Experimentally, AgSbS2 (C2/c) at ambient pressure has a volume of 23.17 Å³/atom (diffraction). PBEsol predicts that silver antimony disulfide in Pnma, No. 62 (under an applied pressure of 3 GPa) has a volume of 21.3 Å³/atom. r2SCAN predicts that the niobium silicide Nb3Si in I-4, No. 82 has a nearest neighbours (Nb–Si) of 2.59 Å. r2SCAN predicts that Ta6IrSb in Pm-3 (remark: metallic, and in good metals electrons carry most of the heat) has a bulk over shear modulus of 2.27, a longitudinal sound speed of 4.65 km/s, a transverse sound speed of 2.45 km/s, a mean sound speed of 2.74 km/s, a Debye temperature of 313 K and a minimum lattice thermal conductivity of 0.78 W/(m K). r2SCAN+U gives Zn3Cr4(PO4)6 in P-1, No. 2 an electron mass (along a) of 2.0 m_e and an electron mass (at 13° from [111]) of 17 m_e. r2SCAN+rVV10 predicts that PtAu2Bi6 in P-31m has a mean Bader basin volume (Pt) of 27.1 Å³, a mean Bader basin volume (Au) of 25.1 Å³ and a mean Bader basin volume (Bi) of 29.5 Å³. When Ni5Si3 (phase not stated) is measured, the Young's modulus is 176.58 GPa. r2SCAN gives the nickel silicide Ni5Si3 in Cmmm, No. 65 a shear modulus of 84.3 GPa, a Young's modulus of 225 GPa, a Poisson ratio of 0.33, a density of 7.35 g/cm³, a hydrostatic bulk modulus of 221 GPa and a universal anisotropy index of 0.60. r2SCAN+D3(BJ) predicts that SiP in P63mc has a density of states within about 0.2 eV of the Fermi level of 0.274 states/eV per atom, a mean Fermi velocity of 8.068 10⁵ m/s and an energy relative to the Cmc21 structure of 227.0 meV/atom. r2SCAN predicts that Nb3Mo2Rh in P4/mmm has an interband ε2 (3 eV) of 19 and an interband ε2 (5 eV) of 17.